DFT results

At the r2SCAN level, MgPd6In8 (R-3) shows a real part of the dielectric constant at a wavelength of 633 nm of -1.2 and an imaginary part of the dielectric function at 633 nm of 19.
At the HSE06 level, delafossite CuFeO2 (R-3m) shows a largest atomic spin magnetic moment of 4.181 Bohr magnetons. Experiment gives CuFeO2 (R-3m) an ordered moment of 4.4 μB (for Fe, by neutron diffraction).
At the r2SCAN+U level, CoFeF6 (P-1) shows an energy above the convex hull of 2 meV atom⁻¹ and a calculated density of 3.84 g/cm^3.
According to r2SCAN, LaRh2Sn2 (I4/mmm) has a lanthanum 5d occupation number per atom of 2.0, an EF-referenced center of mass of the occupied La 5d partial DOS of -2.37 eV, a lanthanum 4f occupation number per atom of 0.2, an EF-referenced center of mass of the occupied La 4f partial DOS of -1.77 eV, a rhodium 4d occupation number per atom of 8.4 and an EF-referenced center of mass of the occupied Rh 4d partial DOS of -2.61 eV.
According to B1WC, InAlBSb3 (Pmn21) has a theoretical Eg (direct) of 0.961 eV.
At the HSE06 level, Sn-doped type-B NiSi2/Si(111) interface (Sn on Si site) (1.95 × 10¹⁴ atoms per square centimeter) (remark: an idealized interface; the same calculation in r2SCAN failed its lab check) shows an electron injection barrier at the contact of 0.76 eV and a hole barrier height of 0.39 eV.
According to r2SCAN, CaYPd2 (P4/mmm) has a 400–700 nm absorption cross section per volume of a sphere in water in the small-particle limit of 36 μm²/μm³ and a 700–1350 nm absorption cross section per volume of a sphere in water in the small-particle limit of 5.1 μm²/μm³.
According to r2SCAN, SrMg2S3 (P-3m1) has a vibrational Helmholtz energy A_vib at 50 K of 37 meV atom⁻¹, a vibrational Helmholtz energy A_vib at 100 K of 34 meV atom⁻¹, a vibrational Helmholtz energy A_vib at 200 K of 20 meV atom⁻¹, a vibrational Helmholtz energy A_vib at 298 K of -5 meV atom⁻¹, a vibrational Helmholtz energy A_vib at 600 K of -124 meV atom⁻¹ and a vibrational Helmholtz energy A_vib at 1000 K of -341 meV atom⁻¹.
At the r2SCAN level, Pt6Cu5 (P1) shows a plasma energy of 3.34 eV, an rms Fermi velocity ⟨v_F²⟩^(1/2) of 3.03 ×10⁵ m/s, a product of resistivity and mean free path of 15.3 ×10⁻¹⁶ Ω m², a lowest Drude plasma frequency of 2.76 eV, a ħω_p (max) of 3.93 eV and a resistivity scaling figure of merit ρλ for the best axis of 11.8 ×10⁻¹⁶ Ω m².
According to PBE0, Mg on Si's site next to Mg on Si's site in beta-Si3N4 (P63/m) (remark: Mg_Si–Mg_Si(-4) may not be converged) has a transition level (3−/4−) above Ev of 3.55 eV.
According to HSE06, Rb2Au2PuSe4 (C2/m) has a theoretical band-gap energy of 0.51 eV.
At the r2SCAN level, a (211)-oriented surface of YPt2Si (Pnma) shows a work function φ of 4.14 eV.
At the r2SCAN level, SrPd4Ge (C2/m) shows a reflectivity for light of wavelength 450 nm of 48 %, a reflectivity for light of wavelength 550 nm of 51 %, a reflectivity for light of wavelength 633 nm of 54 % and a reflectivity for light of wavelength 650 nm of 56 %.
At the LDA level, C4H12Al2B12Cl12 (P21/c) (under an applied pressure of 3 GPa) shows a theoretical band-gap energy of 3.04 eV.
According to r2SCAN shifted to the HSE06 gap, CdHf(PO4)2 (C2/m) has a n (E ∥ b, λ = 589 nm) of 1.70, a refractive index at 33° from [001] at a wavelength of 589 nm of 1.74 and a 589 nm refractive index along an indicatrix axis inclined at 30° to a of 1.76.
According to r2SCAN+U, Li3Ni3MnO8 (P-1) has an energy above the convex hull of 28 meV atom⁻¹ and a calculated density of 4.68 g/cm^3.
At the r2SCAN+rVV10 level, Sr(111) on TiAl-ended Ti3AlN(001) (antiperovskite structure) shows a W_sep of 1.45 J m⁻², a Young–Dupré contact angle of 0 degrees and an interface spacing of 2.93 Å.
At the r2SCAN level, PdSnSe (Pca21) shows an average Bader volume per Pd atom of 19.2 Å3, an average Bader volume per Sn atom of 20.8 Å3 and an average Bader volume per Se atom of 23.4 Å3.
At the r2SCAN level, double perovskite Sr2NdTaO6 (remark: 4f levels left out) shows a pressure derivative of the band gap of 13.6 meV/GPa, a theoretical band-gap deformation potential dE_g/d ln V of -1.91 eV and a bulk modulus of elasticity of 141 GPa.
At the r2SCAN+rVV10 shifted to the HSE06 gap level, TlYSeS (P63mc) shows a RI at 589 nm (polarization ⊥ c) of 2.81 and a refractive index along the c axis at 589 nm of 2.93.
According to r2SCAN+rVV10, Cs2CeAsS3Cl2 (Pnma) has an EFG tensor eigenvalue Vzz for As of -18.7 ×10²¹ V/m², a η of the EFG at As of 0.01, a magnitude of CQ(As) of 141 MHz and a highest pure quadrupole resonance frequency of arsenic of 70.3 MHz.
At the PBEsol level, Co3CuAl2 (Cm) shows an average nearest-neighbor distance at the 12-coordinate Cu site of 2.597 Å.
At the r2SCAN+rVV10 level, bilayer CoTe2 shows a normal stiffness per unit area of 108.4 GPa/nm, a tangential interface stiffness (Kt) of 25.0 GPa/nm and a gap between the layers' outermost nuclei of 2.913 Å.
According to MACE-MPA-0 (machine-learned potential), NbTa3B4 (Pmm2) has a bulk modulus K of 345 GPa.
According to r2SCAN+D3(BJ), C4Cl3CoO4Si (R3) (under an applied pressure of 3 GPa) has a theoretical Eg (direct) of 4.214 eV.
According to r2SCAN, Cs3NbF7 (Cm) has a magnetisation μ0M of 0.047 T.
At the a search for hops corrected in HSE06 (with a learned potential, which alone relaxed some or all structures) level, Mn5O8 (C2/m) (ion: Cu, by: interstitial, directions: 1) shows an Em (Cu_i, lowest-barrier path, HSE06) of 0.26 eV.
According to r2SCAN, tellurium pentoxide (Te2O5) (P21) has a m*h,b of 2.2 m_e, a hole band mass in a direction inclined at 36° to [001] of 4.5 m_e and a valence-band hole effective mass at an angle of 36° to the reciprocal axis a* of 8.7 m_e.
According to PBEsol, TiRu4Si2Ge (Pmmm) has a mean atomic volume of 13.0 Å3/atom.
According to r2SCAN, Y8As3NSe4 (R-3m) has an interband imaginary permittivity ε″ at 0.5 eV of 24, an interband imaginary permittivity ε″ at 0.75 eV of 11, an interband imaginary permittivity ε″ at 1 eV of 8.8, an interband imaginary permittivity ε″ at 1.25 eV of 5.3, an interband imaginary permittivity ε″ at 1.5 eV of 4.1 and an interband imaginary permittivity ε″ at 2 eV of 2.1.
At the r2SCAN level, lead(II) pyrovanadate (Pb2V2O7) (P21/c) shows an energy above the convex hull of 0.0 meV atom⁻¹, a cohesive energy of 5.36 eV atom⁻¹, a calculated density of 6.32 g/cm^3 and a formation energy per atom including spin-orbit coupling of -2.130 eV atom⁻¹. In experiments on Pb2V2O7 (P21/c), the density is 6.31 g/cm³ (chervetite, measured specific gravity) and the formation enthalpy is -2133 kJ/mol (298 K).
According to r2SCAN, BaGaAl (P4/nmm) has a magnitude of CQ(Ga) of 0.933 MHz, a highest pure quadrupole resonance frequency of gallium of 0.467 MHz, an EFG tensor eigenvalue Vzz for Al of -1.65 ×10²¹ V/m², a η of the EFG at Al of 0.00, a magnitude of CQ(Al) of 5.85 MHz and a highest pure quadrupole resonance frequency of aluminum of 1.76 MHz.